First-principles data

Compound, Space group, System, experimental value, Theory, Remark, net magnetization [Bohr magnetons per atom]
ScNb2MoC3H, P3m1, -, -, r²SCAN, -, 0.0
Ba3V2S7, P63, -, -, r2SCAN+rVV10, -, 0.2
GdNiO2, No. 12, -, -, r2SCAN+U, -, 0.0
PtGa2SiS6, P42/m, -, -, r2SCAN+rVV10, -, 0.0
Sc2VInN, P4/mmm, -, -, r²SCAN, -, 0.0
AlNpO3, R-3c, -, -, r²SCAN, -, 0.0
TlMnF3, No. 221, -, -, r2SCAN+U, -, 0.0
Bi3NbO5, No. 29, -, -, r2SCAN+rVV10, -, 0.0
Fe4Rh2Pd2Pt, No. 12, -, -, r²SCAN, -, 1.7
Mn2AlZn, No. 123, -, -, LAK, -, 1.9
Ti6RhZn5, No. 71, -, -, r²SCAN, -, 0.0
MnRuCu3As, No. 63, -, -, r²SCAN, -, 0.0
FeCoPdNi, No. 10, ε_biax = +1% in the (001) plane, "unstrained Fe0.25Co0.25Ni0.25Pd0.25 (alloy, Fm-3m): saturation moment per atom = 1.478 μB (magnetization isotherm at 50 K)", WC, -, 1.4
KTlO2, P63/mmc, -, -, r²SCAN, -, 0.0
Mn2FePtNi2, P4mm, -, -, optB88-vdW, -, 1.9
VW3S3Se5, P3m1, -, -, DFT-LDA, -, 0.0
Fe3VSb2(PO4)6, No. 1, -, -, r2SCAN+U, -, 0.1
K7AsS2, Ibam, -, -, HSE06+D3, -, 0.0
K2YbNb6Cl18, No. 148, -, -, r²SCAN, -, 0.0
L10 NiFe, P4/mmm, +2.25% shear strain between [001] and [100], "unstrained Fe0.5Ni0.5 (alloy, Fm-3m): saturation moment per atom = 1.65 μB (magnetisation)", GGA-PBEsol, -, 1.6
NbMn2Co3, No. 65, -, -, r²SCAN, -, 1.7
Mg2Ni3Pt, No. 63, -, -, r²SCAN, the magnetic order is undecided, 0.3
ReFe2Al, No. 216, -, -, DFT-LDA, -, 0.6
Sc7As3Se, No. 129, -, -, r²SCAN, the magnetic order is undecided, 0.1
RbK2PuF6, P21/c, -, -, r²SCAN, -, 0.5
C16H18Cs2N4O12V2, P-1, -, -, r2SCAN+rVV10, -, 0.0
TaCo6Ti5, No. 65, -, -, PBEsol+SOC, doubtful, 0.4
TlCuUSe4, No. 11, -, -, r2SCAN+rVV10, -, 0.0
Ba3NpN4, No. 31, -, -, r²SCAN, -, 0.0
PuZnPO, No. 166, -, -, r²SCAN, -, 0.0
Nb3Ag, No. 223, -, -, r2SCAN+rVV10, the magnetic order is undecided, 0.2
Cu2TiO3, C2/m, -, -, r2SCAN+U, -, 0.0